At the DFT (r2SCAN) level, YZr3C3N (P4/mmm) shows an elastic shear modulus of 160.9 GPa and a Young's modulus of elasticity of 384 GPa.

At the DFT (LDA) level, Ga3AlPAs3 (Amm2) shows a calculated widest DOS gap near the Fermi level EF of 0.612 eV and a calculated energy gap between occupied and unoccupied states of 0.612 eV.

According to r²SCAN+rVV10, As2S (Pmmn) has a mass per unit volume of 3.97 g/cm^3, an atomization energy per atom of 3.11 eV atom⁻¹ and a total density of states (TDOS) at EF of 0.008 per eV per atom.

According to r²SCAN+U, MnFeO3 (P-1) has an atomic volume of 10 Å³ per atom.

At the rev-vdW-DF2 level, a sheet of ZrSeS2 (Pm) (1 layer) shows a cleavage energy of 0.3 J/m².

At the MEAM (force field) level, Co7FeNi8 (Fmmm) shows an atomic volume of 11 Å³ per atom.

According to r²SCAN+U, MnSeO4·H2O (C2/c) has a maximum local magnetic moment of 4.22 μ_B, a magnetization of 0.00 T and an energy of the lowest non-ferromagnetic order relative to the ferromagnetic state of -8 meV per magnetic atom.

According to PET-OMat-S+D3(BJ) (machine-learned potential), BaPb2P2 (P-3m1) has a lowest zone-center optical phonon frequency (negative if imaginary) of 62.20 1/cm.

According to hybrid DFT (HSE06), ordered MnSe0.75S0.25 (R-3m) has a calculated Eg (direct) of 2.98 eV.

At the DFT (r2SCAN) level, LuHf2N2 (P-3m1) shows a maximum local magnetic moment of 0.06 μ_B, a magnetization of 0.08 T and a magnitude of the spin polarization at the Fermi level of 17 %.

According to DFT (r2SCAN), LiTiSiAs (P4/nmm) has a magnetization M of 0.0 μ_B/atom.

At the DFT-PBE level, NbPdCu4 (F-43m) shows a mass per unit volume of 9.43 g/cm^3, an energy above the lowest-energy combination of other phases of 26 meV atom⁻¹, an atomization energy per atom of 4.22 eV atom⁻¹ and a total density of states (TDOS) at EF of 0.79 per eV per atom.

At the r²SCAN+D4 level, C3H3O2Br (Cmc2_1) shows a mass per unit volume of 2.34 g/cm^3 and an energy above the lowest-energy combination of other phases of 289 meV atom⁻¹.

According to DFT (r2SCAN), La2RuVO6 (P2_1/c) has a mass per unit volume of 7.17 g/cm^3, an energy above the lowest-energy combination of other phases of 141 meV atom⁻¹ and an atomization energy per atom of 6.44 eV atom⁻¹.

At the rSCAN level, Zn2STe (P3m1) shows a calculated Eg^dir of 0.691 eV.

According to PBE0@PBE, a 2D form of Hf3Se5Te has a calculated band gap of 1.9 eV.

According to r²SCAN+rVV10, a (0001) slab of rhombohedral Al4C3 has a surface ionization potential of 4.2 eV.

At the DFT (r2SCAN) level, YGa2 (P6/mmm) shows a magnetization M of 0.0 μ_B/atom.

According to DFT-PBEsol, Y2InCu3O6 (C2/m) has a shear sound speed (polycrystalline) of 2.445 km s⁻¹ and a Debye temperature derived from elastic moduli of 335.9 K.

According to DFT-PBEsol, CaC2-I has an atomic volume of 15 Å³ per atom. Measurements on CaC2 (P-1) find a volume of 16.32 Å³/atom (diffraction).

At the DFT (r2SCAN) level, SrGe2 (P6/mmm) shows an atomic volume of 26 Å³ per atom. In experiments on SrGe2 (P-3m1), the volume is 25.11 Å³/atom (diffraction).

According to PBEsol+DMFT at 600 K, paramagnetic, ZnV2O4 (I41/a) (double counting: following, kelvin: 600) has a paramagnetic DFT+DMFT gap of 0.8 eV, a largest long-lived local moment of the paramagnet along a single axis from dynamical mean-field theory of 1.9 μ_B and a largest equal-time local moment along one axis in DMFT of 2.14 μ_B.

According to r²SCAN+D3, CaGa2Br4 (Cmmm) has an atomic volume of 35 Å³ per atom.

At the DFT (r2SCAN) level, Zr2CdC (P6_3/mmc) shows an E_form of -0.6 eV atom⁻¹.

According to r²SCAN+U, Fe7O8 (Immm) has an atomic volume of 11 Å³ per atom.

According to DFT (r2SCAN), Zr2AlN (P63/mmc) has a D(E) averaged from about 0.2 eV below to about 0.2 eV above EF of 0.367 states/eV per atom.

At the DFT-PBEsol level, B11 TiAg shows an atomic volume of 17 Å³ per atom. In the lab, TiAg (P4/mmm) shows a volume of 17.17 Å³/atom (diffraction).

According to DFT (LDA), a sheet of MnFeTe2 (P-4m2) (2 layers) has a calculated band gap of 0.0 eV.

At the DFT (r2SCAN) level, PdCuSn (Pnma) shows a mass per unit volume of 9.93 g/cm^3, an energy above the lowest-energy combination of other phases of 116 meV atom⁻¹, an atomization energy per atom of 3.97 eV atom⁻¹ and a total density of states (TDOS) at EF of 0.29 per eV per atom.

At the LAK level, In3BN4 (R-3m) shows a calculated band gap of 0.6 eV.

According to r²SCAN+rVV10, K2AgPdF5 (P4/mmm) has a mass per unit volume of 4.05 g/cm^3, an energy above the lowest-energy combination of other phases of 87 meV atom⁻¹ and an atomization energy per atom of 3.60 eV atom⁻¹.

At the PET-OMAD-S (machine-learned potential) level, MgZnTe2 (P-4m2) (-0.5% biaxial strain in the (001) plane) shows a strain energy per atom of 0.223 meV atom⁻¹ and a mean in-plane stress σ∥ (positive = tensile) of -0.236 GPa.